According to r²SCAN, Sr2RhIrO6 in C2/m has a Rh local moment of 0.35 μ_B and an Ir local moment of 0.57 μ_B. At the r2SCAN shifted to the HSE06 gap level, rhombohedral Lu6UO12 shows a n(0) of 2.00, an ε∞ of 4.00, a real part of the complex refractive index at 589 nm of 2.04, a Δn(λ → ∞) of 0.042, a refractive-index anisotropy at 589 nm of 0.044 and an Abbe number of 38. According to r²SCAN, Sr2Pt2In(11-1) surface in C2/c (In termination above Sr) has a shift of the outer In atoms toward the vacuum, relative to the slab midplane of -0.10 Å. According to r²SCAN, the (100) surface of Hf2Co3Si4 in Pbcn (ending in Co over Si) has a work function of 4.27 eV. According to r2SCAN + SOC, holes in PtOF2 in Pca2_1 (remark: The undoped crystal's own electrons and holes change the coefficient by 10 μV/K or more up to 10¹⁸ per cm³ at 600 K and up to 10²⁰ at 900 K, and the second set's often at heavier doping and lower temperature too. Those values, of which some even have their sign reversed, hang on the gap, and on giving electrons and holes the same relaxation time. r2SCAN usually makes a gap too narrow. HSE06 gives these bands a gap of 2.24 eV; The holes are so heavy that they may hop rather than move in bands, which the calculation assumes) has a thermoelectric power (TEP) at 900 K with doping of 1e+18 per cubic centimetre of -330 μV K⁻¹, a thermoelectric power (TEP) at 900 K with doping of 1e+19 per cubic centimetre of 102 μV K⁻¹, a thermoelectric power (TEP) at 900 K with doping of 1e+20 per cubic centimetre of 404 μV K⁻¹ and a thermoelectric power (TEP) at 900 K with doping of 1e+21 per cubic centimetre of 218 μV K⁻¹. At the r²SCAN level, BaAgSn2 in Cmcm shows an average interband ε₂ between 800 and 2500 nm of 18. At the r2SCAN+U level, Rb4Mg3VF12 in Im-3m shows a cell volume per atom of 13.7 Å³ per atom. At the r²SCAN level, SrMoF6 in C2/m ((100) biaxial strain, ε = +0.75%) (remark: doubtful: it relaxed to a cell whose proportions differ from the given one's by over 8%) shows a total magnetic moment per atom of 0.25 μB/atom. At the r²SCAN level, Fr2Cu3SnF12 in R-3m shows a total magnetic moment per atom of 0.06 μB/atom. According to r²SCAN, RbTeS2 in P1 has a compression modulus of 16 GPa. At the r²SCAN level, Ti4TaMn5 in P4/mmm shows a reflection dip wavelength λ_dip of 650 nm and a reflectance at the dip of 48 %. At the r2SCAN + SOC level, holes in Hg3BeTe4 in I-42m (remark: The undoped crystal's own electrons and holes change the coefficient by 10 μV/K or more up to 10¹⁹ per cm³ at 600 K and up to 10¹⁹ at 900 K, and the second set's often at heavier doping and lower temperature too. Those values, of which some even have their sign reversed, hang on the gap, and on giving electrons and holes the same relaxation time. r2SCAN usually makes a gap too narrow. HSE06 gives these bands a gap of 0.60 eV) shows a maximum PF/τ at 300 K of 4.8 ×10¹⁰ W/(m K² s), a maximum PF/τ at 600 K of 14 ×10¹⁰ W/(m K² s) and a maximum PF/τ at 900 K of 26 ×10¹⁰ W/(m K² s). According to r²SCAN, Ni2Pd3 in P-3m1 has a compression modulus of 181 GPa. According to r2SCAN+rVV10, P4/mmm TiAl(001) on Pnma LaInO3(100) (remark: this method failed a lab check: work of separation) has an interfacial work of separation of 3.81 J/m2. According to r2SCAN+rVV10, amorphous In74Ga14Zn12 oxide (remark: a learned potential made the glass) has a mass per unit volume of 6.549 g/cm^3, a Young modulus of 105.126 GPa, a mean cation coordination number of 5.268, an average bond length d_avg of 2.113 Å and a formation energy relative to the pure elements of -1.779 eV atom⁻¹. At the r2SCAN + SOC level, holes in ordered Ge0.4375Si0.5625 in P1 (remark: The undoped crystal's own electrons and holes change the coefficient by 10 μV/K or more up to 10¹⁹ per cm³ at 900 K, and the second set's often at heavier doping and lower temperature too. Those values hang on the gap, and on giving electrons and holes the same relaxation time. r2SCAN usually makes a gap too narrow. HSE06 gives these bands a gap of 1.00 eV) shows a thermoelectric power (TEP) at 300 K with doping of 1e+18 per cubic centimetre of 442 μV K⁻¹, a thermoelectric power (TEP) at 300 K with doping of 1e+19 per cubic centimetre of 256 μV K⁻¹, a thermoelectric power (TEP) at 300 K with doping of 1e+20 per cubic centimetre of 112 μV K⁻¹ and a thermoelectric power (TEP) at 300 K with doping of 1e+21 per cubic centimetre of 30 μV K⁻¹. At the r²SCAN level, V2MoAl in P4/mmm shows a reflectivity at 450 nm of 58 %, a reflectivity at 550 nm of 58 %, a reflectivity at 633 nm of 55 % and a reflectivity at 650 nm of 55 %. According to r2SCAN+rVV10, BaZnSn2F8 in P-1 has a distance to the convex hull of 74 meV per atom, an E_coh of 4.38 eV atom⁻¹, a crystal density of 5.35 g/cm^3 and a formation energy per atom including spin-orbit coupling of -2.883 eV atom⁻¹. At the r²SCAN level, Pd3CuSb in P2_1/m shows an average Bader charge of Pd of -0.25 e, an average Bader charge of Cu of 0.18 e and an average Bader charge of Sb of 0.57 e. At the r2SCAN+rVV10 level, YbCmSe3 in Cmcm shows a cell volume per atom of 25.6 Å³ per atom. At the r2SCAN+rVV10 level, Th3Bi4 in I-43d shows a mean Bader basin volume V_Bader of Th of 25.5 Å3 and a mean Bader basin volume V_Bader of Bi of 36.5 Å3. At the r²SCAN level, Pd7InBi2As2 in C2/m shows a Fermi-level density of states g(EF) in the presence of SOC of 0.39 per eV per atom. According to DD-r2SCANH, Ca2HgI4 in R-3m has a calculated energy gap of 4.97 eV. Experiment gives Al0.75Ga0.25N (alloy, wurtzite, P63mc) a band gap of 5.25 eV (film, 300 K, deep-UV photoluminescence). According to HSE, GaAl3N4 in Pmn21 has a calculated energy gap of 4.96 eV. According to r²SCAN, Pd4CdSi2(111) surface in P4_2/mnm has a work function of 4.58 eV. According to r²SCAN, BaCuInSn2 in Imm2 has a Fermi-level density of states g(EF) in the presence of SOC of 0.29 per eV per atom. At the r2SCAN+rVV10 level, amorphous In81Zn12Al7 oxide (remark: a learned potential made the glass; this method failed its lab check; its conductivities tend to be low) shows an Allen-Feldman thermal conductivity at 300 K of 0.783 W/mK and a thermal diffusivity at 300 K of 0.312 mm²/s. According to r2SCAN+rVV10, Cs3Nb2S11 in P21/c has a calculated energy gap of 1.72 eV. According to r2SCAN+rVV10, IrSe2Br12 in C2/m has an EFG Vzz (Se) of -11.6 ×10²¹ V/m² and a Se quadrupolar asymmetry parameter ηQ of 0.04. According to r²SCAN, ScCuZn2 in Cmcm has an EFG Vzz (Sc) of 1.86 ×10²¹ V/m², a Sc quadrupolar asymmetry parameter ηQ of 0.11, a Sc quadrupolar coupling magnitude of 9.87 MHz, a highest Sc NQR frequency of 2.11 MHz, an EFG Vzz (Cu) of 4.09 ×10²¹ V/m² and a Cu quadrupolar asymmetry parameter ηQ of 0.32. Measurements on Ti(NO3)4 (P21/c) find a volume of 13.18 Å³/atom (diffraction). At the r2SCAN+rVV10 level, titanium(IV) nitrate in P2_1/c shows a cell volume per atom of 12.2 Å³ per atom. According to r²SCAN, Y3ScAl4 in P4/mmm has an EFG Vzz (Sc) of 0.59 ×10²¹ V/m², a Sc quadrupolar asymmetry parameter ηQ of 0.00, a Sc quadrupolar coupling magnitude of 3.16 MHz and a highest Sc NQR frequency of 0.676 MHz.